{"compound": "Ni3Si", "space_group": "Pm-3m", "system": "-2.4% uniaxial strain along [110]", "method": "DFT (r2SCAN)", "remark": "doubtful", "intrinsic resistivity at 300 K [uOhm cm]": 34, "experimental value": "unstrained Ni3Si (Pm-3m): resistivity 93 μΩ cm (293 K)"}
{"compound": "scheelite-type PbWO4", "space_group": "I41/a", "method": "hybrid DFT (HSE06)", "static dielectric constant ε0": 33, "experimental value": "static permittivity 21.4 (ceramic, microwave frequency)"}
{"compound": "Al3ZnTi2", "space_group": "#65", "method": "DFT (r2SCAN)", "mean atomic volume [A^3/atom]": 15}
{"compound": "zinc-blende GaAs", "system": "[110] axis strained uniaxially by -2.4%", "method": "GFN1-xTB (tight binding)", "remark": "without LO-TO splitting", "highest-frequency Γ mode without LO–TO splitting [1/cm]": 222, "experimental value": "unstrained GaAs (F-43m): highest zone-centre phonon 268.2 cm⁻¹ (far-infrared ellipsometry)"}